{"compound": "Pb3MoO6", "space_group": "C2/m", "system": "-2% biaxial strain in the (001) plane", "method": "HSE12s", "calculated direct gap Eg,dir [eV]": 2.121, "50th-percentile optical transition energy [eV]": 5.857}
{"compound": "C2H4FNO", "space_group": "P-1", "method": "PBE0", "calculated direct gap Eg,dir [eV]": 7.338}
{"compound": "LuOH", "space_group": "F-43m", "method": "PBEsol+U+SOC", "calculated direct gap Eg,dir [eV]": 3.842}
{"compound": "Sn2BiNbO6", "space_group": "R3", "system": "+3% uniaxial strain along [11-20]", "method": "LC-ωPBE", "calculated direct gap Eg,dir [eV]": 7.937}
{"compound": "Li2BaSbP", "space_group": "I4mm", "system": "on the lattice of Li2BaAsP", "method": "r2SCAN", "calculated direct gap Eg,dir [eV]": 0.337}
{"compound": "Pb3HgTe4", "space_group": "P-43m", "method": "MVS", "calculated direct gap Eg,dir [eV]": 1.414}
{"compound": "zinc orthostannate", "space_group": "I-42d", "method": "HSE06", "calculated direct gap Eg,dir [eV]": 2.705}
{"compound": "Y4PdO7", "space_group": "C2/m", "system": "on the lattice of La4PdO7", "method": "HSE06", "calculated direct gap Eg,dir [eV]": 2.430}
{"compound": "GeS2", "space_group": "P42/nmc", "system": "+3% uniaxial strain along [001], other dimensions held", "method": "GLLB-SC", "calculated direct gap Eg,dir [eV]": 2.684}
{"compound": "calcium hexafluorotitanate", "space_group": "Fm-3m", "system": "(001) slab, 12.3 Å film", "method": "SOGGA", "calculated direct gap Eg,dir [eV]": 4.656}
{"compound": "silicon", "space_group": "P2_1/m", "system": "(001) slab, 15.7 Å film, hydrogen-capped", "experiment": "bulk Si (Fd-3m): smallest direct gap 3.37 eV (0 K, at Gamma point)", "method": "HSE06", "calculated direct gap Eg,dir [eV]": 0.883, "surface formation energy with respect to the bulk and H2 molecules [J/m^2]": 0.101}
{"compound": "β-cristobalite silica", "space_group": "I-42d", "system": "+4.5% shear strain between [110] and [001]", "experiment": "unstrained SiO2 (P42/mnm): optical gap 8.75 eV (single crystal, 290 K, optical absorption threshold)", "method": "N12", "calculated direct gap Eg,dir [eV]": 6.202}
{"compound": "BaPbZn2O2S2", "space_group": "P3m1", "method": "B3LYP", "calculated direct gap Eg,dir [eV]": 3.749}
{"compound": "α-cristobalite germanium dioxide", "space_group": "P4_12_12", "system": "-0.5% biaxial strain in the (100) plane", "experiment": "unstrained GeO2 (rutile, P42/mnm): band gap 4.68 eV (10 K, optical absorption)", "method": "HSE06", "calculated direct gap Eg,dir [eV]": 5.465}
{"compound": "BaB2SiSe6", "space_group": "P1", "method": "M05-2X", "calculated direct gap Eg,dir [eV]": 5.679}
{"compound": "Ga2Te2ClBr", "space_group": "Cm", "system": "on the lattice of Al2Te2ClBr", "method": "HSE06+D3", "calculated direct gap Eg,dir [eV]": 2.164, "hole effective mass (harmonic mean over directions) [m_0]": 0.416}
{"compound": "Ra4SrTe5", "space_group": "R-3m", "method": "MVS", "calculated direct gap Eg,dir [eV]": 2.833}
{"compound": "BeCu2ZrS4", "space_group": "I-42m", "method": "B3LYP", "calculated direct gap Eg,dir [eV]": 2.711}
{"compound": "NaYSSe", "space_group": "R3m", "method": "LDA", "calculated direct gap Eg,dir [eV]": 2.635}